DFT-PBE predicts that In₄Pt (I4₁/amd, No. 141) has a density of 8.56 g/cc, a decomposition energy (negative if stable) of 48 meV/atom, a cohesive energy E_c of 3.19 eV atom⁻¹ and an electronic density of states at the Fermi level N(E_F) of 0.44 per eV per atom.
r2SCAN+rVV10 predicts that Rb₃Sb₂Br₉ (P3̄m1, No. 164) has a density of 4.07 g/cc, a decomposition energy (negative if stable) of 14 meV/atom and a cohesive energy E_c of 2.80 eV atom⁻¹.
DFT-PBEsol predicts that Tl4Au5Te4 (P-1) has an enthalpy of formation of -0.13 eV atom⁻¹.
DFT-PBE predicts that silver (Fm3̄m, No. 225) (4.5 GPa) has an average volume per atom of 17.1 Å³ per atom. Experiment gives Ag (Fm-3m) at ambient pressure a volume of 16.87 Å³/atom (diffraction).
DFT-HSE06 gives CsPb2Cl5 (Cmmm) a calculated minimum direct energy gap of 3.17 eV.
DFT-r2SCAN gives CuAgTl₂S₂ (P2₁/m, No. 11) a high-frequency relative permittivity of 10.81, a lowest optic-mode frequency ω_opt,min of 19 cm^-1, a highest zone-centre vibrational frequency including the LO shift of 318 cm^-1 and an in-phase vibration frequency of Cu and its periodic replicas of 135 cm^-1.
DFT-r2SCAN predicts that USiAs (P21/m) has an average volume per atom of 21.0 Å³ per atom.
r2SCAN+U gives SrFeSiO4 (Cc) an enthalpy of formation of -2.77 eV atom⁻¹.
DFT-PBEsol predicts that ZnK₄AsP (R3m, No. 160) has a polycrystalline shear modulus in the Voigt-Reuss-Hill approximation of 8.32 GPa, an E_VRH of 21.53 GPa, a maximum zone-centre vibrational frequency of the computational cell of 393.6 cm^-1, a K₄ZnP₂–K₄ZnAs₂ mixing energy (R3̄m endmembers as reference) of 0.867 meV/atom, a ν_VRH of 0.294 and a longitudinal wave velocity of the polycrystalline aggregate of 3.554 km s⁻¹.
DFT-PBEsol predicts that B₁₂GeC₂ (Cm, No. 8) (remark: doubtful) has a reciprocal of the direction-averaged inverse hole effective mass of 0.691 m0.
DFT-PBE predicts that γ-molybdenum monocarbide (P6̄m2, No. 187) has a ρλ along the c-axis of 18.19 10⁻¹⁶ Ω m².
DFT-r2SCAN predicts that LiGeCl₃ (R3̄, No. 148) has an enthalpy of formation of -1.32 eV atom⁻¹.
DFT-r2SCAN predicts that ordered In₀.₅Al₀.₅N (R3m, No. 160) (under biaxial strain of -1.6% in the (0001) plane) has an average volume per atom of 12.6 Å³ per atom.
G₀W₀@HSE06 predicts that O3-potassium chromium disulfide has a G0W0/HSE06 lowest spin-allowed direct bandgap of 3.55 eV, an energy separation between spin-up and spin-down conduction band minima from one-shot GW on HSE06 of 0.32 eV, a G₀W₀(HSE06) fundamental gap of 3.32 eV and a splitting between majority- and minority-spin valence band edges in HSE06-based G0W0 of 0.16 eV.
MACE-MPA-0 (machine-learned potential) gives ordered In₁.₅Ga₀.₅S₃ (R3, No. 146) a polycrystalline shear modulus in the Voigt-Reuss-Hill approximation of 21.19 GPa, an E_VRH of 58.19 GPa, a stiffness matrix element C11 of 118.5 GPa, a stiffness matrix element C12 of 73.94 GPa, a stiffness matrix element C13 of 48.57 GPa and a stiffness matrix element C33 of 114.2 GPa.
r2SCAN, of the electrons alone, at long wavelengths gives NbGa₃Ra₃Si₂O₁₄ (C2, No. 5) a RI of 1.856 and an optical birefringence of 0.054.
DFT-r2SCAN gives Th₃Pb₂O₈ (P4/mmm, No. 123) a calculated minimum direct energy gap of 2.92 eV.
GW (G₀W₀@PBE) predicts that ordered Sc₀.₅Al₀.₅N (P4̄m2, No. 115) ((001) plane strained biaxially by -2.4%, remaining dimensions unchanged) (remark: doubtful: the pseudopotential, basis or grid may have caused an error) has a calculated smallest valence-to-conduction band gap at the same k-point of 4.307 eV.
r2SCAN+rVV10 predicts that AuRbS₂ (P4/mbm, No. 127) has a total (electronic + ionic) dielectric constant of 8.1.
PET-OMAD-S (machine-learned potential) gives ordered Mg₀.₅Zn₀.₅Se (R3m, No. 160) an average volume per atom of 24.2 Å³ per atom.
DFT-PBEsol gives LaNi2Th2N5 (Immm) a net spin moment of 0.00 μB/atom.
DFT-r2SCAN predicts that Rb2TiMo3O12 (R32) has an enthalpy of formation of -2.39 eV atom⁻¹.
DFT-PBE predicts that BaSO4 (F-43m) has a density of 3.84 g/cc and a cohesive energy E_c of 5.00 eV atom⁻¹. In the lab, BaSO4 (Pnma) shows a cohesive energy of 2929 kJ/mol (298 K, standard enthalpy of atomisation). In the lab, BaSO4 (barite, Pnma) shows a density of 4.5 g/cm³ (pure).
DFT-r2SCAN predicts that Ca₃Li₄O₅ (R3̄m, No. 166) has an enthalpy of formation of -2.59 eV atom⁻¹.
DFT-r2SCAN predicts that Ca2Al3O6 (I-43m) has a calculated Kane energy at the minimum direct band gap of 1.87 eV.
DFT-r2SCAN gives PtCs₂P₂ (C2/m, No. 12) a calculated energy band gap of 0.00 eV.
DFT-PBE predicts that ScCuSb (P63mc) has a net spin moment of 0.00 μB/atom.
PET-OMat corrected by r2SCAN, by classical dynamics gives Bi₂CeCaO₆ (P1̄, No. 2) (element: O, temperature: 1200, vacancies: 2) (remark: the mean slope of a curved Arrhenius plot) an activation energy of oxygen self-diffusion with 2% vacancies on the oxygen sublattice from molecular dynamics with a DFT-corrected interatomic potential of 1.48 eV.
RPBE predicts that the (100) surface of Ir₂Rh₃CoP₃ (Pmmm, No. 47) has a nitrogen adsorption energy calculated with the RPBE functional of -0.38 eV, an oxygen adsorption energy calculated with the RPBE functional of -0.10 eV and a RPBE adsorption energy difference E_ads(N) − E_ads(O) of -0.28 eV.
r2SCAN+rVV10 predicts that double perovskite YNaCs₂Br₆ has a net spin moment of 0.00 μB/atom.
DFT-PBEsol predicts that BaAl2Si2O8 (P-3c1) has an enthalpy of formation of -3.06 eV atom⁻¹. As measured, BaAl2Si2O8 (phase not stated) has a formation enthalpy of -3.3661 eV/atom (298 K).
DFT-PBEsol gives cristobalite-type BAsO4 (I-4) an average electron effective mass of 0.68 m0.